Computed values

With r²SCAN, we obtain for MoMn5C2 in No. 65 a bulk modulus of 145 GPa.

Calculations on huntite-type TbFe3(BO3)4 with r²SCAN+U yield a bulk modulus of 183 GPa.

Calculations on BaInBi2 in No. 15 with r²SCAN+rVV10 yield a bulk modulus of 31 GPa.

Calculations on FeTi2Si2 in No. 71 with SevenNet-0 (machine-learned potential) yield a bulk modulus of 173 GPa.

Calculations on Ta3NbC4 in No. 187 with r²SCAN yield a bulk modulus of 332 GPa.

Calculations on Sc3Rh2Ge4 in No. 12 with r²SCAN yield a bulk modulus of 117 GPa.

Calculations on Ca2RhPdZn in Imm2 with r²SCAN yield a bulk modulus of 75 GPa.

With r²SCAN, we obtain for LaTbMgGa in F-43m a bulk modulus of 50 GPa.

When MgSe (Fm-3m) is measured, the bulk modulus is 62.8 GPa (powder, energy-dispersive X-ray diffraction under pressure). Calculations on zincblende MgSe with r²SCAN yield a bulk modulus of 50 GPa.

With SevenNet-l3i5 (machine-learned potential), we obtain for Y6ScGaN8 in P2/m a bulk modulus of 165 GPa.

Calculations on BaYMn2O5 in No. 129 with r²SCAN+U yield a bulk modulus of 135 GPa.

Calculations on zircon-type TbPO4 with PBE+D3, under hydrostatic pressure yield a bulk modulus of 142 GPa.

Calculations on cation-ordered rock-salt Li3NbO4 with r²SCAN yield a bulk modulus of 104 GPa.

With r²SCAN, we obtain for Be3P2 in I41/acd a bulk modulus of 96 GPa.

With r²SCAN, we obtain for La2MnIr4P3 in No. 115 a bulk modulus of 180 GPa.

Calculations on ScZr12Zn3 in No. 123 with r²SCAN yield a bulk modulus of 92 GPa.

With SevenNet-l3i5 (machine-learned potential), we obtain for RhNiSi2 in No. 99 (remark: doubtful: it relaxed to a cell whose proportions differ from the given one's by over 8%) a bulk modulus of 166 GPa.

With r²SCAN+rVV10, we obtain for Pb9TiO11 in No. 75 a bulk modulus of 34 GPa.

With r²SCAN+U, we obtain for K4Mg3MnF12 in No. 229 a bulk modulus of 76 GPa.

With r²SCAN, we obtain for Mg9InGa2 in No. 123 a bulk modulus of 47 GPa.

Calculations on ScZr3CN3 in Pm-3m with r²SCAN yield a bulk modulus of 245 GPa.

With r²SCAN, we obtain for Ag9In2Sn in No. 123 a bulk modulus of 91 GPa.

Calculations on Ta4CN in No. 12 with SevenNet-0 (machine-learned potential) yield a bulk modulus of 252 GPa.

With PBEsol, we obtain for ScPt5Si in No. 123 a bulk modulus of 229 GPa.